{"formula": "ZnY4Te", "sg": "Pnma, no. 62", "xc": "r²SCAN", "E above hull [meV per atom]": 44, "crystal binding energy relative to isolated atoms [eV atom⁻¹]": 4.00, "DOS at EF [per eV per atom]": 0.78, "Sommerfeld constant without mass enhancement [mJ/(mol K²)]": 11.04, "D_calc [g/cm³]": 5.54, "formation enthalpy with spin-orbit coupling [eV atom⁻¹]": -0.624}
{"formula": "VRu3Ir", "sg": "P21/m", "xc": "r²SCAN", "E above hull [meV per atom]": 84, "crystal binding energy relative to isolated atoms [eV atom⁻¹]": 6.30, "DOS at EF [per eV per atom]": 0.80, "Sommerfeld constant without mass enhancement [mJ/(mol K²)]": 9.40, "D_calc [g/cm³]": 13.33, "formation enthalpy with spin-orbit coupling [eV atom⁻¹]": -0.171}
{"formula": "TiCeGe", "sg": "I4/mmm, no. 139", "measured": "TiCeGe (P4/nmm): Sommerfeld coefficient = 300 mJ/(mol K²) (roughly, below 10 K, from the specific heat)", "xc": "r²SCAN", "E above hull [meV per atom]": 0.0, "crystal binding energy relative to isolated atoms [eV atom⁻¹]": 4.90, "DOS at EF [per eV per atom]": 0.45, "Sommerfeld constant without mass enhancement [mJ/(mol K²)]": 3.21, "D_calc [g/cm³]": 6.30}
{"formula": "L10 NiCo", "sg": "P4/mmm, no. 123", "xc": "r²SCAN", "E above hull [meV per atom]": 12, "crystal binding energy relative to isolated atoms [eV atom⁻¹]": 4.70, "DOS at EF [per eV per atom]": 0.62, "Sommerfeld constant without mass enhancement [mJ/(mol K²)]": 2.92, "D_calc [g/cm³]": 9.19}